* hexagonal Tl₃OI [P6₃/mmc]: HSE06 hybrid DFT calculated smallest direct gap 1.83 eV, calculated energy gap including spin-orbit interaction 1.59 eV, calculated lowest direct bandgap including spin-orbit interaction 1.59 eV
* trigonal KAgOsBr₆ [P312]: r²SCAN+rVV10 calculated smallest direct gap 0.30 eV, calculated energy gap including spin-orbit interaction 0.17 eV
* orthorhombic Y₂MoTe₃O₁₂ [Pnma]: HSE06 hybrid DFT calculated smallest direct gap 4.09 eV, calculated energy gap including spin-orbit interaction 4.09 eV, calculated lowest direct bandgap including spin-orbit interaction 4.09 eV
* tetragonal LiCePO [P4/nmm]: HSE06 hybrid DFT calculated smallest direct gap 0.52 eV, calculated energy gap including spin-orbit interaction 0.37 eV, calculated lowest direct bandgap including spin-orbit interaction 0.37 eV
* hexagonal Ba₂AgAuP₂ [P6̄m2]: HSE06 hybrid DFT calculated smallest direct gap 0.12 eV, calculated energy gap including spin-orbit interaction 0.13 eV, calculated lowest direct bandgap including spin-orbit interaction 0.13 eV
* cubic LiMgRhH₆ [P4̄3m]: HSE06 hybrid DFT calculated smallest direct gap 4.44 eV, calculated energy gap including spin-orbit interaction 3.85 eV
* Li₂WO₄-I: rev-vdW-DF2 calculated smallest direct gap 5.10 eV
* C10H10N4O2 [P-1]: HSE06 hybrid DFT calculated smallest direct gap 3.22 eV, calculated energy gap including spin-orbit interaction 3.18 eV
* orthorhombic ZrF₄ [Ccce]: HSE06 hybrid DFT calculated smallest direct gap 7.87 eV, calculated energy gap including spin-orbit interaction 7.84 eV
* Tl2NpF6 [Cmcm]: HSE06 hybrid DFT calculated smallest direct gap 3.80 eV
* post-perovskite CaPtO₃: HSE06 hybrid DFT calculated smallest direct gap 3.27 eV, D_calc 8.29 g/cm^3, energy above the lowest-energy combination of other phases 12 meV/atom
* jalpaite (Ag₃CuS₂): r²SCAN0 calculated smallest direct gap 1.92 eV [experimental value: optical gap = 1.05 eV (at room temperature, by diffuse reflectance, on a powder)]
* monoclinic Cs₃Ce₂YSe₆ [C2/m]: HSE06 hybrid DFT calculated smallest direct gap 3.09 eV
* monoclinic BaGeV₂O₈ [C2/m]: HSE06 hybrid DFT calculated smallest direct gap 5.00 eV, calculated energy gap including spin-orbit interaction 4.67 eV
* calcite-type ScBO3 [R-3c]: HSE06 hybrid DFT calculated smallest direct gap 6.34 eV
* Be2(BO3)(OH)·H2O [P1]: HSE06 hybrid DFT calculated smallest direct gap 7.71 eV, calculated energy gap including spin-orbit interaction 7.48 eV
* AlSi4C4N [R3m]: HSE06 hybrid DFT calculated smallest direct gap 3.48 eV, D_calc 3.24 g/cm^3, energy above the lowest-energy combination of other phases 28 meV/atom
* full-Heusler Ru₂TiSn: GW (G0W0 from HSE06) calculated smallest direct gap 0.58 eV, Z_VBM 0.76, Z_CBM 0.73, calculated energy gap including spin-orbit interaction 0.42 eV, calculated lowest direct bandgap including spin-orbit interaction 0.57 eV
* monoclinic Li₄Cr₃Ti₅O₁₆ [Cm]: r²SCAN+U calculated smallest direct gap 0.64 eV
* rhombohedral Ag₂Mn(BO₃)₂ [R3̄]: HSE06 hybrid DFT calculated smallest direct gap 2.70 eV
* orthorhombic LiSm₂MnS₅ [Cmc2₁]: HSE06 hybrid DFT (remark: 4f levels left out) calculated smallest direct gap 1.04 eV
* Na4GeO3 [Cc]: HSE06 hybrid DFT calculated smallest direct gap 2.94 eV, calculated energy gap including spin-orbit interaction 2.76 eV
* tetragonal YAgCr₂O₈ [I4̄m2]: HSE06 hybrid DFT calculated smallest direct gap 2.36 eV, calculated energy gap including spin-orbit interaction 2.32 eV
* tetragonal ZrTiRu₄Ge₂ [P4/mmm]: HSE06 hybrid DFT calculated smallest direct gap 0.78 eV, D_calc 9.99 g/cm^3, energy above the lowest-energy combination of other phases 9 meV/atom
* tetragonal LiTl₂SbSe₄ [I4̄]: HSE06 hybrid DFT calculated smallest direct gap 1.97 eV, calculated energy gap including spin-orbit interaction 1.77 eV, calculated lowest direct bandgap including spin-orbit interaction 1.87 eV
* tetragonal BaLu₂PdO₅ [P4/mbm]: HSE06 hybrid DFT calculated smallest direct gap 3.88 eV, calculated energy gap including spin-orbit interaction 3.69 eV
* Y2ScN3 [P-3m1]: r²SCANh calculated smallest direct gap 1.61 eV, calculated energy gap including spin-orbit interaction 1.00 eV, D_calc 5.43 g/cm^3, energy above the lowest-energy combination of other phases 53 meV/atom
* cubic K₈TiP₄ [Fd3̄m]: HSE06 hybrid DFT calculated smallest direct gap 1.26 eV, calculated energy gap including spin-orbit interaction 1.25 eV
* triclinic La₂Mo₂O₉ [P1]: HSE06 hybrid DFT calculated smallest direct gap 4.15 eV, calculated energy gap including spin-orbit interaction 4.14 eV
* monoclinic C₁₀H₁₆FeN₆O₂ [Cc]: HSE06 hybrid DFT calculated smallest direct gap 3.55 eV, calculated energy gap including spin-orbit interaction 3.55 eV
* GaSiS [R-3m]: HSE06 hybrid DFT calculated smallest direct gap 1.76 eV, calculated energy gap including spin-orbit interaction 1.75 eV
* Cu2GaAlSe4 [P2221]: HSE06 hybrid DFT calculated smallest direct gap 1.75 eV, calculated energy gap including spin-orbit interaction 1.69 eV [experimental value: CuAl0.5Ga0.5Se2 (alloy): band gap = 2.21 eV (single crystal, 10 K, from A exciton series, wavelength-modulated reflectivity)]